Calculated properties

GaAl$_{6}$PAs$_{6}$ (space group P1), neutral Al vacancy (site 6 of 6), 28-atom host supercell, chemical potentials taken from the elemental phases
functional: SevenNet-0 (machine-learned potential)
formation energy: 2.7 eV

Y$_{2}$H$_{3}$ (yttrium hydride) (space group R$\bar{3}$m)
functional: PBE
density: 4.27 g/cm³
energy above competing phases: 24 meV/atom
cohesive energy: 3.65 eV/atom
states at Fermi level: 0.37 per eV per atom

SbTeI (space group C2/m)
functional: r2SCAN, of the electrons alone, at long wavelengths
birefringence: 1.055
refractive index: 3.297

Cs$_{3}$BAs$_{2}$ (space group C2/c)
functional: r2SCAN+rVV10
density: 3.89 g/cm³
energy above competing phases: 35 meV/atom
cohesive energy: 2.98 eV/atom
experiment: Cs3BAs2 (phase not stated): density 3.929 g/cm³ (monoclinic, calculated from X-ray cell)

Sr2UN3Br (space group P63/mmc), temperature: 300
functional: Boltzmann equation in PET-OMat, on a structure that the potential relaxed and DFT didn't
share of the lattice thermal conductivity that is tunnelling between modes at 300 K by the Boltzmann equation in a learned potential: 3 %
share of the heat-carrying phonons' scattering that is by four-phonon collisions at 300 K by the Boltzmann equation in a learned potential: 11 %
free path beyond which half of the heat is carried at 300 K by the Boltzmann equation in a learned potential: 25.5 nm

NaYTiO$_{4}$ (sodium yttrium titanium oxide) (space group P4/nmm)
functional: HSE06
calculated band gap: 3.6 eV

cassiterite (tin(IV) oxide), biaxially strained by -4.5% in the (001) plane, cell otherwise fixed
functional: PBEsol
energy relative to the unstrained cell: 71.66 meV/atom
mean in-plane stress, positive in tension: -22.83 GPa

Sc$_{3}$HgC (scandium mercury carbide) (space group Pm$\bar{3}$m)
functional: r2SCAN
formation energy: -0.7 eV per atom

rhombohedral Al4C3 (space group R-3m), +1% biaxial strain in the (0001) plane, other dimensions held
functional: PBEsol
remark: without LO-TO splitting
highest zone-center phonon frequency: 855 cm⁻¹
experiment: unstrained Al4C3 (R-3m): highest zone-centre phonon 864.4 cm⁻¹ (powder, Raman)

monocalcium ferrite (space group I4$_{1}$/amd)
functional: PBE
density: 4.16 g/cm³
energy above competing phases: 126 meV/atom
cohesive energy: 5.13 eV/atom
experiment: CaFe2O4 (Pnma): density 4.68 g/cm³

Rb2CuF6 (space group I4/mmm)
functional: r2SCAN
density: 3.86 g/cm³
cohesive energy: 3.40 eV/atom

Sc$_{3}$NTe$_{3}$ (space group P$\bar{6}$2m)
functional: PBE
formation energy: -1.3 eV per atom

scheelite-type silver(I) periodate
functional: r2SCAN+D4
formation energy: -0.2 eV per atom

GaScIn$_{2}$N$_{4}$ (gallium scandium indium nitride) (space group R$\bar{3}$m)
functional: r2SCAN
remark: doubtful
mean electron effective mass: 0.16 electron masses

intermetallic CaHgBi (space group F$\bar{4}$3m)
functional: PBEsol
net magnetic moment: 0.0 μB per atom

Hf$_{2}$GeO$_{6}$ (space group C2/c)
functional: PBE
volume: 12 Å³ per atom